Calculated properties

Within r2SCAN, Ir12Ce2Ge7 (P-6) is found to have a volume of 16 Å³/atom.
BaLuP2O8 (P-3m1) (-1% biaxial strain in the (0001) plane) was studied in r2SCAN, where its strain normal to the (0001) plane equals 0.924 %.
Within r2SCAN, Ba5Pt2O11 (C2/c) is found to have a gap slope with pressure of -0.2 meV/GPa, a theoretical gap slope with log volume of 0.02 eV, a theoretical least direct gap slope with log volume of -0.04 eV, a log moment slope with log volume of 0.29 and a hydrostatic bulk modulus of 86.8 GPa.
Within r²SCAN+rVV10, NpPb2Cs3Te6 (C2/m) is found to have an energy above hull of 60 meV/atom, a cohesive energy of 3.32 eV/atom and a density of 6.11 g/cm³.
Sr2InReO6 (P21/c) was studied in r2SCAN, where its energy above hull equals 37 meV/atom, its cohesive energy equals 5.45 eV/atom, its density equals 7.20 g/cm³ and its formation energy with spin-orbit coupling equals -2.385 eV/atom.
Within r²SCAN+rVV10, AgEuCeTe2Se (Cmcm) is found to have a mean electron effective mass of 1.50 m_e.
Within r2SCAN, HfScLaO5 (Pnnm) is found to have a volume of 13 Å³/atom.
In experiments on FeSO4·H2O (C2/c), a = 7.086, b = 7.55 Å (295 K, synchrotron powder X-ray diffraction, on the paper's own axes). Within r²SCANh, kieserite-type FeSO4·H2O is found to have a lattice constant a of 6.978 Å, a lattice constant b of 7.633 Å, a lattice constant c of 7.595 Å and a cell angle β of 115.94 degrees.
Within r²SCAN + spin-orbit coupling, K2PtN3O6Cl3 (P2_1/m) is found to have a valence spin splitting of 0.00 meV, a valence spin splitting coefficient α of 0.00 eV Å, a conduction spin splitting of 0.00 meV and a conduction spin splitting coefficient α of 0.00 eV Å.
Within r2SCAN, AlAgYLa (P4mm) is found to have an elastic constant (C11) of 80.5 GPa, an elastic constant (C12) of 38.9 GPa, an elastic constant (C13) of 51.1 GPa, an elastic constant (C33) of 92.1 GPa, an elastic constant (C44) of 31.6 GPa and an elastic constant (C66) of 46.9 GPa.
Ru2La2Ge2C (C2/m) was studied in r2SCAN, where its quadrupole coupling size (Ru) equals 22.0 MHz, its highest NQR line (Ru) equals 5.86 MHz, its field gradient Vzz (Ge) equals 9.58 ×10²¹ V/m², its field gradient's asymmetry (Ge) equals 0.33, its quadrupole coupling size (Ge) equals 45.4 MHz and its highest NQR line (Ge) equals 7.50 MHz.
Within r²SCAN+U, CrBaAsO6 (P312) is found to have a Curie Weiss temperature of -7.8 K.